Simulation summary

hybrid DFT (HSE06) gives C18H30F2O2P2 (P-1) a calculated band gap of 3.98 eV.
r2SCAN+SOC gives electron carriers in Zr(H₂PO₄)(PO₄)·2H₂O (P2₁, No. 4) (remark: The electrons are so heavy that they may hop rather than move in bands, which the calculation assumes) a (PF/τ)_max (300 K) of 7.1 ×10¹⁰ W/(m K² s), a (PF/τ)_max (600 K) of 13 ×10¹⁰ W/(m K² s) and a (PF/τ)_max (900 K) of 15 ×10¹⁰ W/(m K² s).
MACE-MPA-0 (machine-learned potential) gives Hf2NbIn (P4/mmm) a lowest zone-centre optic mode frequency (negative when imaginary) of 78.01 cm⁻¹.
DFT (r2SCAN) gives MgPd9Sn2 (P4/mmm) a free-carrier plasma energy without interband screening of 3.75 eV, a minimum unscreened plasma energy over polarizations of 3.59 eV, a localised surface plasmon Q factor (−ε1/ε2) for 633 nm light of 0.26, a total solar absorptance of an opaque surface of 36 %, a fraction of daylight transmitted by a 10-nm-thick film of 17 % and a spectral width of the hyperbolic regime of 0.00 eV.
RPA+ on r2SCAN's orbitals gives Hf migration by the interstitial mechanism in Si (diamond-cubic, charge 0, unpaired electrons: 2) (remark: If the spin changes on the way, to 0 unpaired electrons, the barrier in HSE06 could be as low as 2.17 eV; r2SCAN's gap at that k-point is only 0.40 eV in one structure, and the RPA is unsure at small gaps; r2SCAN's own value at that k-point differs by 0.38 eV from that with the cell's usual sampling, so the defect's levels disperse or its state differs) a three-dimensional diffusion barrier of 2.35 eV.
DFT (r2SCAN) gives GaVO4 (I-4) a max. polar LO freq. of 1010 cm⁻¹.
In the lab, Cs5P5Se12 (P-4) shows a = 13.968, c = 7.546 Å (292 K, diffraction). RPBE gives Cs5P5Se12 (P-4) a unit-cell edge length a of 14.905 Å and a c-axis lattice parameter of 8.133 Å.
r2SCAN+U+rVV10 predicts that CrXeF₆ (P2₁/c, No. 14) has a main component Vzz of the EFG tensor at Cr of 7.78 ×10²¹ V/m², an EFG asymmetry parameter η at the Cr site of 0.32, a magnitude of CQ(Cr) of 28.2 MHz, a highest-frequency Cr NQR line of 14.3 MHz, a main component Vzz of the EFG tensor at Xe of 251 ×10²¹ V/m² and an EFG asymmetry parameter η at the Xe site of 0.02.